Simulation summary

Compound  Symmetry  Case  measured  Theory  Remark  Result
Heusler Au2ZrIn  Fm-3m  -  -  DFT (PBEsol)  -  intrinsic coherence length ξ0 1358 nm; λ × mean-squared phonon energy 49 meV²; λL (clean limit) 46 nm; logarithmic average phonon frequency ω_log 7.1 meV
ordered Ga0.25Sc0.25Al0.5N  R-3m, #166  -  -  DFT (PBEsol)  -  computed band gap Eg 1.2 eV
Cd2Mn3Te5  R3m, #160  -  -  DFT (PBE)  not the ground state  largest single-site spin moment (m_max) 4.542 Bohr magnetons
SbSeI  C2/m  gap: own, wavelength: 589, thickness: 500  -  r2SCAN+D4 with independent particles and r2SCAN+D4's gap  -  ε∞ (IPA) 10.79
AcOBr  P4/nmm, #129  -  -  r2SCAN+rVV10  -  ΔHf -3.4 eV/atom
InGaAlN3  P3m1, #156  -  -  DFT (PBE)  -  Debye temperature from elastic constants 545.7 K
tetragonal LaC2  I4/mmm  -  volume = 16.95 Å³/atom (diffraction)  DFT (PBE)  -  volume 17 Å³/atom
ThTe2  Pnma, #62  gap: G0W0, wavelength: 1064, thickness: 500  -  an independent-particle absorption spectrum (r2SCAN+rVV10, shifted to G0W0's gap)  -  computed absorption onset offset E_onset − Eg 0.38 eV; polarization anisotropy of the absorption onset 0.81 eV; α(1064 nm) 1.02 per μm; photovoltaic efficiency limit for an absorber thickness of 500 nm 16.2 %; n(1064 nm) 3.66; birefringence at a wavelength of 1064 nm 0.005
rocksalt BaS  -  under 1.5 GPa pressure  -  DFT (PBEsol)  -  polycrystalline shear modulus in the Voigt-Reuss-Hill approximation 27.17 GPa; Hill Young's modulus EH 69.68 GPa; C11 121.0 GPa; C12 19.47 GPa; C44 17.40 GPa
Li2AgCuO4  P2/c, #13  spin polarization neglected  -  DFT (r2SCAN)  -  ΔHf -1.0 eV/atom
Mn2(SO4)3  P2_1/c, #14  -  -  r2SCAN+U  -  volume 12 Å³/atom
Na2SO4  C2, #5  -  Na2SO4 (Fddd): cohesive energy = 2877.2 kJ/mol, or 4.26 eV per atom (enthalpy of atomisation at 298.15 K); Na2SO4 (thenardite, Fddd): density = 2.663 g/cm³ (298 K, X-ray diffraction)  DFT (r2SCAN)  -  mass density 2.48 g/cc; crystal binding energy relative to isolated atoms 4.25 eV/atom
ordered GeBr0.5Cl1.5  P2_1/m, #11  -  -  optB86b-vdW  -  volume 26 Å³/atom
ordered SnZr0.5Ti0.5O3  Amm2, #38  -  -  HSEsol  -  computed band gap Eg 2.7 eV
ZnUO4  R-3m, #166  -  -  r2SCAN+D4  -  mass density 8.80 g/cc; energy above the lowest-energy combination of other phases 82 meV/atom
Li2TaNbO6  R3  +1.5% biaxial strain in the (11-20) plane, other dimensions held  -  DFT (PBE)  -  computed minimum vertical band gap 3.469 eV